| compound | symmetry | case | method | computed Eg [eV] | experimental value |
|---|---|---|---|---|---|
| Na₂CeP₂ | P3̄m1 | - | HSE | 1.40 | - |
| Rb₃Na₃CaBr₈ | R3̄m | - | r2SCAN+rVV10 | 4.89 | - |
| Ba2La2O5 | P4/mmm | - | GGA-PBEsol | 1.84 | - |
| YGaCO | R3̄m | - | DD-r2SCANH | 1.81 | - |
| K₂Cu₆P₅ | I4/mmm | - | r²SCAN | 0.00 | - |
| Sc2GeO5 | Cmc21 | - | HSE12 | 5.89 | - |
| Ag2PdSe2 | Cmc21 | on the lattice of Na2PdSe2 | OFR2 | 0.00 | - |
| double perovskite Cs₂NaYbCl₆ | - | - | HSE | 3.69 | Cs2NaYbCl6 (Fm-3m): optical gap 4.12 eV (nanostructure, UV-vis absorption) |
| Zr3AsSe3 | I4132 | - | HSE | 0.12 | - |
| Ti₂NiCu | P4/mmm | - | r²SCAN | 0.00 | - |
| FrMo₃O₈ | P3̄m1 | - | HSE | 2.22 | - |
| Mn₃Si | P6₃/mmc | - | r²SCAN | 0.00 | Mn3Si (Fm-3m): band gap 0 eV (metallic, no gap) |